Q: What does DFT-HSE06 give for K3OBr (space group Pm-3m)?
A: The computed energy band gap is 2.20 eV.

Task: estimate the r2SCAN+rVV10 result for Ta9W4Os3Se2 (space group P4mm, #99).
Answer: volumetric mass density 16.69 g cm⁻³, E_hull (compound itself excluded from the hull) 102 meV/atom, E_coh 8.09 eV per atom and density of states at the Fermi energy 0.55 per eV per atom

Task: estimate the DFT (LDA) result for LuAu2 (space group I4/mmm, #139) (remark: without LO-TO splitting).
Answer: highest optical phonon frequency at Γ 139 cm⁻¹

Task: estimate the DFT-PBE result for B2 TiRe.
Answer: atomic volume 15.2 Å^3/atom
As measured, it has a volume of 14.95 Å³/atom (diffraction).